DFT results

Q: What does G₀W₀@r2SCAN give for LiTaOF4 (P4/n)?
A: The least direct gap by G0W0 from r2SCAN is 8.13 eV and the excess of the least direct gap over the band gap by G0W0 from r2SCAN is 0.00 eV.

Q: What does G₀W₀@r2SCAN give for MgF2·4H2O (C2/m)?
A: The least direct gap by G0W0 from r2SCAN is 10.32 eV and the excess of the least direct gap over the band gap by G0W0 from r2SCAN is 0.00 eV.

Task: estimate the G₀W₀@r2SCAN result for ordered Rb0.5Na1.5O (P4/nmm) (start: r²SCAN).
Answer: least direct gap by G0W0 from r2SCAN 4.29 eV and excess of the least direct gap over the band gap by G0W0 from r2SCAN 0.00 eV

Q: What does G₀W₀@r2SCAN give for Ra(ClO2)2 (C2/m)?
A: The least direct gap by G0W0 from r2SCAN is 6.05 eV and the excess of the least direct gap over the band gap by G0W0 from r2SCAN is 0.00 eV.

Task: estimate the G₀W₀@r2SCAN result for SrTiN2 (P4/nmm).
Answer: least direct gap by G0W0 from r2SCAN 2.08 eV and excess of the least direct gap over the band gap by G0W0 from r2SCAN 0.02 eV
When it is measured, the band gap is 1.63 eV (polycrystal, optical absorption edge).

Q: What does G₀W₀@r2SCAN give for CsLiMoO4 (F-43m)?
A: The least direct gap by G0W0 from r2SCAN is 7.15 eV and the excess of the least direct gap over the band gap by G0W0 from r2SCAN is 0.00 eV.
As measured, it has an optical gap of 4.2 eV (single crystal, optical absorption edge).

Q: What does G₀W₀@r2SCAN give for Ta2H7SiAs3O18 (P1) (start: r²SCAN)?
A: The least direct gap by G0W0 from r2SCAN is 6.65 eV and the excess of the least direct gap over the band gap by G0W0 from r2SCAN is 0.00 eV.

Q: What does G₀W₀@r2SCAN give for rhombohedral cesium germanium tribromide (R3m)?
A: The least direct gap by G0W0 from r2SCAN is 2.20 eV and the excess of the least direct gap over the band gap by G0W0 from r2SCAN is 0.00 eV.

Q: What does G₀W₀@r2SCAN give for Mg5O4F2 (P-3m1) (start: r²SCAN)?
A: The least direct gap by G0W0 from r2SCAN is 8.30 eV and the excess of the least direct gap over the band gap by G0W0 from r2SCAN is 0.00 eV.

Task: estimate the G₀W₀@r2SCAN result for ZnInGaS4 (R3m) (start: r²SCAN).
Answer: least direct gap by G0W0 from r2SCAN 1.21 eV and excess of the least direct gap over the band gap by G0W0 from r2SCAN 0.00 eV

Task: estimate the G₀W₀@r2SCAN result for α-sodium aluminate.
Answer: least direct gap by G0W0 from r2SCAN 8.52 eV and excess of the least direct gap over the band gap by G0W0 from r2SCAN 0.00 eV